Computed values

a P-42_1c Pd4Se(100) contact to I-42d CuAlS2(101) was studied in r²SCAN+rVV10 with HSE06 band edges (remark: this method failed a lab check: a barrier's change between two metals on one substrate), where its electron barrier equals 1.96 eV and its hole barrier equals 1.17 eV.

F2Mg3O4Si norbergite was studied in r²SCAN shifted to the HSE06 gap, where its refractive index at long wavelengths equals 1.55, its electronic permittivity equals 2.39, its refractive index at 589 nm equals 1.56, its birefringence at long wavelengths equals 0.015, its birefringence at 589 nm equals 0.015 and its Abbe number equals 88. In experiments on it, the refractive index is 1.573 (norbergite, at 589 nm).

Pd4Se (Fdd2) was studied in r2SCAN meta-GGA, where its reflectance (450 nm) equals 52 %, its reflectance (550 nm) equals 56 %, its reflectance (633 nm) equals 59 % and its reflectance (650 nm) equals 60 %.

Within r2SCAN meta-GGA, a (60-1)-oriented Ga2Hf5O16Sc2 surface (C2/m) is found to have a surface energy of 1.09 J/m².

BBaLiSe3 (C2/m) (pressure: 6 GPa) was studied in HSE06 hybrid DFT, where its lattice constant a equals 11.04 Å, its lattice constant b equals 6.826 Å, its lattice constant c equals 7.997 Å, its density equals 5.000 g/cm³, its mean distance to the nearest neighbour equals 2.223 Å and its mean distance from the Li site to its 5 nearest neighbours equals 2.504 Å.

Au2IrMg5 (Pbam) was studied in r2SCAN meta-GGA, where its width of hyperbolic range equals 0.00 eV and its mean interband ε2 from 800 to 2500 nm equals 58.

Within r2SCAN meta-GGA, NiSi (Pmmn) is found to have a shear modulus of 80.9 GPa, a Young's modulus of 212 GPa, a Poisson ratio of 0.31, a density of 6.37 g/cm³, a hydrostatic bulk modulus of 176 GPa and a universal anisotropy index of 5.1. As measured, NiSi (Pmmn) has a bulk modulus of 162 GPa (powder, 300 K, diamond anvil cell XRD to 44 GPa). As measured, NiSi (Pnma) has a Young's modulus of 132 GPa (average in polycrystalline thin film) and a density of 5.99 g/cm³.

Within HSE06 + spin-orbit coupling, free holes in AuLaMgP2 (P3m1) is found to have a Seebeck coefficient at 300 K (doping 1e+18 per cm³) of 426 μV/K, a Seebeck coefficient at 300 K (doping 1e+19 per cm³) of 240 μV/K, a Seebeck coefficient at 300 K (doping 1e+20 per cm³) of 90 μV/K and a Seebeck coefficient at 300 K (doping 1e+21 per cm³) of 23 μV/K.

Zr2AsTe2 (R-3m) was studied in r²SCAN+D4, where its density equals 6.42 g/cm³, its energy above competing phases equals -16 meV/atom and its states at Fermi level equals 0.34 per eV per atom.

SrPd2Si2 (Fddd) was studied in r2SCAN meta-GGA, where its mean Bader charge (Sr) equals 1.43 e, its mean Bader charge (Pd) equals -0.92 e and its mean Bader charge (Si) equals 0.21 e.

Fe2Ge (I4/mmm) was studied in r2SCAN meta-GGA, where its resistivity times mean free path along worst axis equals 8.52 ×10⁻¹⁶ Ω m² and its spin polarisation of current equals 41 %.

Al2Cu2S3Se (C2) was studied in HSE06 hybrid DFT, where its calculated least direct gap equals 2.86 eV, its density equals 3.80 g/cm³ and its energy above competing phases equals 6 meV/atom.

CeK4O12Pu3 (P-1) was studied in r2SCAN meta-GGA, where its net moment equals 0.10 μB per atom.

Within r2SCAN meta-GGA, AlCaMg2 (Cmcm) is found to have a states at the Fermi level of 0.45 per eV per atom.

Ag2Te6TiV2 (C2/m) was studied in r²SCAN+rVV10, where its states at the Fermi level per eV per atom of its element (Ag 4d) equals 0.013, its states at the Fermi level per eV per atom of its element (Ti 3d) equals 0.18, its states at the Fermi level per eV per atom of its element (V 3d) equals 0.60, its states at the Fermi level per eV per atom of its element (Te 5s) equals 0.004 and its states at the Fermi level per eV per atom of its element (Te 5p) equals 0.17.

Al3CoZr2 (R-3m) was studied in r2SCAN meta-GGA, where its mean spins with what they induce (Co) equals 1.49 μB.

P6_3/mcm Ti5Si3(10-10) on Fm-3m PbTe(110) was studied in r²SCAN+rVV10, where its shortest distance across equals 2.62 Å.

Within r²SCAN+rVV10, Fd-3m LaMg2(100) on R-3m NaTmS2(10-14) is found to have a shortest distance across of 2.77 Å and an interface dipole of 0.02 eV.

AgCd2InSe4 (I-42m) was studied in r²SCAN + spin-orbit coupling (remark: The undoped crystal's own electrons and holes change the coefficient by 10 μV/K or more up to 10¹⁹ per cm³ at 900 K, and the second set's often at heavier doping and lower temperature too. Those values hang on the gap, and on giving electrons and holes the same relaxation time. r2SCAN usually makes a gap too narrow. HSE06 gives these bands a gap of 1.13 eV), where its undoped Seebeck coefficient (a, 600 K) equals -432 μV/K, its undoped Seebeck coefficient (a, 900 K) equals -288 μV/K, its undoped Seebeck coefficient (c, 600 K) equals -418 μV/K and its undoped Seebeck coefficient (c, 900 K) equals -280 μV/K.

N2W (Fd-3m) was studied in r2SCAN meta-GGA, where its electron Frohlich coupling equals 0.354, its electron polaron binding equals 47 meV, its electron polaron mass equals 0.24 m_e and its mean longitudinal polar phonon equals 133 meV.

Mg4ScZn5 (P4/mmm) was studied in r2SCAN meta-GGA, where its mean Bader charge (Sc) equals 1.37 e, its mean Bader charge (Mg) equals 1.54 e and its mean Bader charge (Zn) equals -1.50 e.

Within DFT (PBEsol), CHf3N3Ru (Pm-3m) (using the Hf3ZrCN3 cell parameters) is found to have a lowest optical phonon at the zone centre (negative if imaginary) of -113.8 cm⁻¹.

Within r²SCAN+SOC, a neutral In vacancy (VIn) (4-fold site) in Ag4AlIn3Sr2 (P-4m2) (30-site supercell) is found to have a density of states within about 0.4 eV of the Fermi level of 0.487 states/eV per atom.

Br2H6SSe (R3m) ((0001) biaxial strain, ε = -0.5%) was studied in DFT-LDA, where its mean electron mass equals 0.32 electron masses.